Computed values

r2SCAN+rVV10 predicts that In2Bi [I4/mmm] has an E_hull of 85 meV atom⁻¹, an E_coh of 2.56 eV atom⁻¹, a DOS(EF) of 0.49 per eV per atom, a bare Sommerfeld coefficient of 3.45 mJ/(mol K²), a crystallographic density Dx of 8.66 g/cm3 and a SOC-corrected formation energy of 0.055 eV atom⁻¹. Measurements on In2Bi (P63/mmc) find a Sommerfeld coefficient of 10.62 mJ/(mol K²) (at a low temperature, by relaxation calorimetry, on a polycrystal). r2SCAN meta-GGA predicts that ZrRh3In2 [P4/mmm, no. 123] has an E_hull of 61 meV atom⁻¹, an E_coh of 5.15 eV atom⁻¹, a DOS(EF) of 0.41 per eV per atom, a bare Sommerfeld coefficient of 5.76 mJ/(mol K²) and a crystallographic density Dx of 10.31 g/cm3. r2SCAN meta-GGA gives Tc3Ir [P63/mmc, no. 194] an E_hull of 0.0 meV atom⁻¹, an E_coh of 6.72 eV atom⁻¹, a DOS(EF) of 0.94 per eV per atom, a bare Sommerfeld coefficient of 8.88 mJ/(mol K²), a crystallographic density Dx of 14.26 g/cm3 and a SOC-corrected formation energy of -0.249 eV atom⁻¹. r2SCAN meta-GGA predicts that W3Mo8 [C2/m, no. 12] has an E_hull of 3 meV atom⁻¹, an E_coh of 6.27 eV atom⁻¹, a DOS(EF) of 0.50 per eV per atom, a bare Sommerfeld coefficient of 13.1 mJ/(mol K²), a crystallographic density Dx of 12.68 g/cm3 and a SOC-corrected formation energy of 0.004 eV atom⁻¹. r2SCAN+U gives SrY3Fe4O12 [Pm, no. 6] an E_hull of 27 meV atom⁻¹, a DOS(EF) of 0.14 per eV per atom, a bare Sommerfeld coefficient of 6.8 mJ/(mol K²) and a crystallographic density Dx of 5.62 g/cm3. r2SCAN meta-GGA predicts that La2MgGe2 [P4/mbm, no. 127] has an E_hull of 0.0 meV atom⁻¹, an E_coh of 4.32 eV atom⁻¹, a DOS(EF) of 0.34 per eV per atom, a bare Sommerfeld coefficient of 4.00 mJ/(mol K²) and a crystallographic density Dx of 5.68 g/cm3. r2SCAN meta-GGA predicts that Zr3Ru2IrGa3 [P-62m, no. 189] has an E_hull of 64 meV atom⁻¹, an E_coh of 5.76 eV atom⁻¹, a DOS(EF) of 0.62 per eV per atom, a bare Sommerfeld coefficient of 13.23 mJ/(mol K²), a crystallographic density Dx of 9.55 g/cm3 and a SOC-corrected formation energy of -0.723 eV atom⁻¹. r2SCAN meta-GGA gives Sc2TiZn6 [P6/mmm, no. 191] an E_hull of 30 meV atom⁻¹, an E_coh of 2.73 eV atom⁻¹, a DOS(EF) of 0.53 per eV per atom, a bare Sommerfeld coefficient of 11.25 mJ/(mol K²) and a crystallographic density Dx of 5.99 g/cm3. r2SCAN meta-GGA predicts that Pd4Se [Fdd2, no. 43] has an E_hull of 83 meV atom⁻¹, an E_coh of 3.88 eV atom⁻¹, a DOS(EF) of 0.50 per eV per atom, a bare Sommerfeld coefficient of 5.85 mJ/(mol K²) and a crystallographic density Dx of 10.49 g/cm3. Experiment gives Pd4Se (P-421c) a density of 10.74 g/cm³ (pycnometry). r2SCAN meta-GGA gives TaVFe [Imma, no. 74] an E_hull of 20 meV atom⁻¹, an E_coh of 5.89 eV atom⁻¹, a DOS(EF) of 0.81 per eV per atom, a bare Sommerfeld coefficient of 5.73 mJ/(mol K²), a crystallographic density Dx of 11.34 g/cm3 and a SOC-corrected formation energy of -0.127 eV atom⁻¹. r2SCAN meta-GGA gives Hf2TiPd4As4 [Pm, no. 6] an E_hull of 14 meV atom⁻¹, an E_coh of 4.93 eV atom⁻¹, a DOS(EF) of 0.13 per eV per atom, a bare Sommerfeld coefficient of 3.3 mJ/(mol K²), a crystallographic density Dx of 9.72 g/cm3 and a SOC-corrected formation energy of -0.806 eV atom⁻¹. r2SCAN meta-GGA gives BaGaSn [P63/mmc] an E_hull of 0.0 meV atom⁻¹, an E_coh of 3.39 eV atom⁻¹, a DOS(EF) of 0.44 per eV per atom, a bare Sommerfeld coefficient of 3.12 mJ/(mol K²), a crystallographic density Dx of 5.65 g/cm3 and a SOC-corrected formation energy of -0.675 eV atom⁻¹.